Simulation summary

At the GGA-PBEsol level, VRuSi (space group F-43m) shows a V/N of 15.1 Å³/atom.
According to GGA-PBE, MgMnSiO4 (space group Pc) has a V/N of 13.4 Å³/atom.
At the r²SCAN level, Li4(BH4)Cl3 (space group P6_3mc) shows a V/N of 14.4 Å³/atom.
According to r²SCAN, BaNbS3 (space group Pma2) has a V/N of 24.8 Å³/atom.
At the GGA-PBEsol level, Cd3Pb (space group Pm-3m) shows a V/N of 23.7 Å³/atom.
At the r²SCAN level, KAuPo (space group P6_3/mmc) shows a V/N of 33.8 Å³/atom.
Measurements on MgS (Fm-3m) find a volume of 17.61 Å³/atom (diffraction). At the LDA level, NiAs-type MgS (space group P63/mmc) shows a V/N of 17.2 Å³/atom.
At the r²SCAN+U+rVV10 level, CdI2-type TiCl2 shows a V/N of 22.9 Å³/atom.
Experimentally, unstrained H2CdO2 (Cm) has a volume of 9.85 Å³/atom (diffraction). At the PBEsol+D3 level, hexagonal H2CdO2 (+1% biaxial strain parallel to (0001)) shows a V/N of 9.3 Å³/atom.
According to r²SCAN, SrCuScS3 (space group Cmcm) has a V/N of 20.1 Å³/atom.
At the PBE+D3(BJ) level, 2H-SnS2 (+1% biaxial strain parallel to (0001)) shows a V/N of 22.7 Å³/atom.
When unstrained ZnTe (F-43m) is measured, the volume is 28.08 Å³/atom (diffraction). At the Stillinger-Weber (force field) level, ZnTe (-1.5% biaxial strain parallel to (001)) shows a V/N of 28.0 Å³/atom.